Calculations on BaPt2In5 (#71) with r²SCAN yield a plasma energy ħω_p of 4.44 eV, an rms Fermi velocity ⟨v_F²⟩^(1/2) of 8.36 ×10⁵ m/s, a figure of merit ρ0λ of 22.3 ×10⁻¹⁶ Ω m², a lowest plasma frequency ωp of 3.78 eV, a maximum Drude plasma frequency of 5.04 eV and a resistivity scaling figure of merit ρλ for the best axis of 17.4 ×10⁻¹⁶ Ω m². With r²SCAN, we obtain for SnZnTe2 (#156) a calculated bandgap energy of 0.31 eV. With r²SCAN, we obtain for HfTaC2 (#227) a shear elastic modulus of 221 GPa and a Young's modulus of elasticity of 530 GPa. In the lab, HfTaC2 (alloy, Fm-3m) shows a Young's modulus of 523.8 GPa. With MACE-MPA-0 (machine-learned potential), we obtain for CoPdFe (#44) a formation energy of 0.03 eV atom⁻¹. With r²SCAN, we obtain for an Ag3PdF7(110) slab (#8) (top layer F, then Ag, F and F, from the bulk band edges) a VBM depth below vacuum of 6.54 eV. With r²SCAN, we obtain for V5MoSi2 (#115) (remark: doubtful: it includes the strain energy of another functional's geometry) a formation energy of -0.51 eV atom⁻¹. Calculations on Co4Ag2AlSn (P4/mmm) (1 + 1 superlattice) with LDA yield an electronic density of states near the Fermi level (within about 0.4 eV) of 1.011 states/eV per atom, a spin polarization around the Fermi energy of -35.72 % and a largest local spin magnetic moment μ_spin of 0.651 μ_B. Calculations on the a-Be0.9Ti0.1O1.1/Ge interface with r2SCAN with hybrid band edges (remark: a learned potential made the glass; this method failed its lab check) yield a CBO (insulator relative to the semiconductor) of 2.776 eV and a VBO (semiconductor relative to the insulator) of 3.285 eV.